Computed values

Compound; Space group; Theory; Result; measured
ScFePd6; P4/mmm, #123; r²SCAN + spin-orbit coupling; "magnetic anisotropy constant K -0.25 MJ/m³; magneto-crystalline anisotropy energy E_MCA -0.19 meV per magnetic atom; spin contribution to the magnetization 0.43 T"; -
Ni2Cu3; R-3m; r²SCAN + spin-orbit coupling; "magnetic anisotropy constant K 0.077 MJ/m³; magneto-crystalline anisotropy energy E_MCA 0.013 meV per magnetic atom; spin contribution to the magnetization 0.13 T"; -
Cr2Pd9Sb; P4/mmm; r²SCAN + spin-orbit coupling; "magnetic anisotropy constant K -0.11 MJ/m³; magneto-crystalline anisotropy energy E_MCA -0.065 meV per magnetic atom"; -
Ni3Pd; I4/mmm, #139; r²SCAN + spin-orbit coupling; "magnetic anisotropy constant K 0.20 MJ/m³; magneto-crystalline anisotropy energy E_MCA 0.020 meV per magnetic atom; magnetic anisotropy field HK 0.76 T; hardness parameter κ 0.75; BH_max limit 90 kJ/m³; spin contribution to the magnetization 0.67 T"; Ni0.75Pd0.25 (alloy, Fm-3m): saturation moment per atom 0.59 μB
β-NaFeO2; -; r²SCAN + spin-orbit coupling; "magnetic anisotropy constant K 0.029 MJ/m³; magneto-crystalline anisotropy energy E_MCA 0.0097 meV per magnetic atom"; -
Nb2FeP; P21/m, #11; r²SCAN + spin-orbit coupling; "magnetic anisotropy constant K 0.32 MJ/m³; magneto-crystalline anisotropy energy E_MCA 0.12 meV per magnetic atom"; -
Ti5NbCo6; Immm, #71; r²SCAN + spin-orbit coupling; "magnetic anisotropy constant K 0.045 MJ/m³; magnetic anisotropy field HK 0.24 T; hardness parameter κ 0.51; BH_max limit 43 kJ/m³; spin contribution to the magnetization 0.47 T"; -
C7H6MnN4O2; P21/c; r²SCAN + spin-orbit coupling; "magnetic anisotropy constant K 0.016 MJ/m³; magneto-crystalline anisotropy energy E_MCA 0.020 meV per magnetic atom"; -
BaAg2MnV2O8; P-3, #147; r²SCAN + spin-orbit coupling; "magnetic anisotropy constant K -0.066 MJ/m³; magneto-crystalline anisotropy energy E_MCA -0.080 meV per magnetic atom; spin contribution to the magnetization 0.30 T"; -
TlSnVBr6; P312, #149; r²SCAN + spin-orbit coupling; "magnetic anisotropy constant K 0.29 MJ/m³; magneto-crystalline anisotropy energy E_MCA 0.55 meV per magnetic atom"; -
ZrVS4; C2/m, #12; r²SCAN + spin-orbit coupling; "magnetic anisotropy constant K 0.19 MJ/m³; spin contribution to the magnetization 0.10 T"; -
Ni5Pt; P-62m, #189; r²SCAN + spin-orbit coupling; "magnetic anisotropy constant K -7.38 MJ/m³; magneto-crystalline anisotropy energy E_MCA -0.63 meV per magnetic atom; spin contribution to the magnetization 0.70 T"; -
Ti6CrFe5; Immm, #71; r²SCAN + spin-orbit coupling; "magnetic anisotropy constant K 0.044 MJ/m³; magneto-crystalline anisotropy energy E_MCA 0.0075 meV per magnetic atom; magnetic anisotropy field HK 0.37 T; hardness parameter κ 0.80; BH_max limit 17 kJ/m³; spin contribution to the magnetization 0.29 T"; -
CrAu6Al2; Fmmm, #69; r²SCAN + spin-orbit coupling; "magnetic anisotropy constant K 3.38 MJ/m³; magneto-crystalline anisotropy energy E_MCA 3.1 meV per magnetic atom"; -
Zr5Fe3; P4/mmm, #123; r²SCAN + spin-orbit coupling; "magnetic anisotropy constant K 1.31 MJ/m³; magneto-crystalline anisotropy energy E_MCA 0.40 meV per magnetic atom; magnetic anisotropy field HK 11 T; hardness parameter κ 4.17; BH_max limit 19 kJ/m³; spin contribution to the magnetization 0.31 T"; -
CoRhSb2; P-3m1, #164; r²SCAN + spin-orbit coupling; "magnetic anisotropy constant K 0.21 MJ/m³; magneto-crystalline anisotropy energy E_MCA 0.095 meV per magnetic atom"; -